Simulation summary

r2SCAN run on monoclinic europium aluminum borate (C2) finished: average volume per atom = 9.1 Å^3/atom
LDA run on orthorhombic carbon diselenide (Cmce), at 4 GPa finished: average volume per atom = 20.0 Å^3/atom
r²SCAN+rVV10 run on trigonal TcNaCsBr6 (P-31c) finished: average volume per atom = 37.9 Å^3/atom
HSE06 run on orthorhombic Ni3Sr2 (Immm) finished: average volume per atom = 20.6 Å^3/atom
r²SCAN0 run on cubic Ir2La (Fd-3m) finished: average volume per atom = 18.7 Å^3/atom [lab value: volume = 18.92 Å³/atom (diffraction)]
r²SCAN+D3(BJ)-ATM run on monoclinic C18H8N4O2 (C2/m) finished: average volume per atom = 9.7 Å^3/atom [lab value: volume = 10.04 Å³/atom (296 K, diffraction)]
r²SCAN+rVV10 run on orthorhombic niobia (C222_1) finished: average volume per atom = 11.8 Å^3/atom [lab value: Nb2O5 (C2/c): volume = 11.91 Å³/atom (diffraction)]
r²SCAN+U run on Cr2VO6 (Cm) finished: average volume per atom = 9.7 Å^3/atom
r2SCAN run on orthorhombic PdGeS (Pca2_1) finished: average volume per atom = 17.3 Å^3/atom
r2SCAN run on orthorhombic Zn5MgLa6 (Immm) finished: average volume per atom = 27.1 Å^3/atom
r2SCAN run on tetragonal AlWV2 (P4/mmm) finished: average volume per atom = 14.4 Å^3/atom
PBEsol run on monoclinic Y4SiPTe2 (P2/m) finished: average volume per atom = 25.6 Å^3/atom
r2SCAN run on orthorhombic ZrCuNaSe3 (Pnma) finished: average volume per atom = 22.5 Å^3/atom
r2SCAN run on Ca3NiPd (P21/m) finished: average volume per atom = 24.9 Å^3/atom
PBEsol run on Cu2CdSiS4 (Pmn21), at 5 GPa finished: average volume per atom = 17.7 Å^3/atom [lab value: Cu2CdSiS4 (Pmn21) at ambient pressure: volume = 19.24 Å³/atom (diffraction)]
r²SCAN+rVV10 run on MgIn3Bi (P-1) finished: average volume per atom = 26.2 Å^3/atom
HSE06 run on trigonal InBNP (P3m1), at 7.5 GPa finished: average volume per atom = 13.1 Å^3/atom
PBEsol run on tetragonal ordered Ga0.2Al0.8N (I4/m), +0.5% uniaxial strain along [001] finished: average volume per atom = 8.5 Å^3/atom
PET-OMAD-S (machine-learned potential) run on rhombohedral ZrRb2I3Br3 (R-3m), at 1 GPa finished: average volume per atom = 35.3 Å^3/atom
r2SCAN run on tetragonal Pd4Rh2Nd2B (P4/mmm) finished: average volume per atom = 16.5 Å^3/atom
r²SCAN+rVV10 run on monoclinic Cu7Bi8AgO8S8 (Pm), no spin finished: average volume per atom = 16.3 Å^3/atom
SevenNet-l3i5 (machine-learned potential) run on rhombohedral Zn2KBO3Cl2 (R32), +0.75% biaxial strain in the (0001) plane finished: average volume per atom = 21.8 Å^3/atom
r²SCAN+rVV10 run on orthorhombic Tl4SeI2 (Cmce) finished: average volume per atom = 38.2 Å^3/atom
PBEsol run on monoclinic Pb3SnSTe2Se (Pm) finished: average volume per atom = 30.1 Å^3/atom
r2SCAN run on monoclinic Pd2As3N (P2_1) finished: average volume per atom = 16.2 Å^3/atom
r2SCAN run on Sr3MgPt3 (Cmcm) finished: average volume per atom = 25.4 Å^3/atom
PBE+D3 run on tetragonal silver gallium telluride (I-42d) finished: average volume per atom = 30.2 Å^3/atom [lab value: volume = 29.51 Å³/atom (diffraction)]
r2SCAN run on kovdorskite (Mg2(PO4)(OH)·3H2O) finished: average volume per atom = 8.5 Å^3/atom [lab value: volume = 8.60 Å³/atom (293 K, diffraction)]
PET-OMat-S (machine-learned potential) run on orthorhombic ordered HfTa0.5Nb0.5Ge (Immm) finished: average volume per atom = 18.4 Å^3/atom
r²SCAN+rVV10 run on cubic Bi2Sr3Si3S12 (Ia-3d) finished: average volume per atom = 24.2 Å^3/atom
PBEsol run on cubic AuSbAs (P2_13), at 4 GPa finished: average volume per atom = 21.4 Å^3/atom
r2SCAN run on LiTmZrSe4 (P4122) finished: average volume per atom = 25.8 Å^3/atom